HSE06 predicts that Na₂MgO₂ (Immm) has a computed energy band gap of 2.45 eV.
HSE06 gives Tl₂BeSnTe₄ (I-42m) a computed energy band gap of 0.95 eV.
HSE06 predicts that AmP₃O₉ (C222₁) has a computed energy band gap of 3.61 eV.
HSE06 gives a (100) thin film of CaAu₂GaAl (about 8 Å thick, with Mg for the outermost Al) a computed energy band gap of 0.00 eV.
HSE06 gives UOAt (P4/nmm) a computed energy band gap of 1.43 eV.
SCAN gives LaTaNbPt2 (I-4m2) a computed energy band gap of 0.00 eV.
SOGGA gives Mg₃RuPd₂In₂Ge (Amm2) a computed energy band gap of 0.00 eV.
PBEsol gives BaZrSn2O7 (C2) a computed energy band gap of 2.22 eV.
rev-vdW-DF2 predicts that V₂TiSe₄Te₂ (P-6m2) has a computed energy band gap of 0.00 eV.
r2SCAN gives BaH₂TeO₂F₄ (Pmn2₁) a computed energy band gap of 5.45 eV. Experimentally, BaH2TeO2F4 (Pmn21) has an optical gap of 5.9 eV.
GW (G0W0@r²SCAN) predicts that rock-salt TlCl (Fm-3m) (-2% biaxial strain in the (110) plane) has a computed energy band gap of 3.53 eV. In the lab, unstrained TlCl (cubic, Pm-3m) shows a band gap of 3.2 eV.
HSE06 gives LaSc3Te6 (P21/m) a computed energy band gap of 0.49 eV.
HSE06 predicts that La2Co2Sn2C (C2/m) has a computed energy band gap of 0.00 eV.
HSE06 predicts that LiBe₄In₄Al₅Si₆N₂₀ (Pc) has a computed energy band gap of 4.50 eV.
SG4 gives In3GaS4 (R3m) a computed energy band gap of 0.83 eV.
r²SCAN+rVV10 gives RbKTeSe₄ (Cm) a computed energy band gap of 1.06 eV.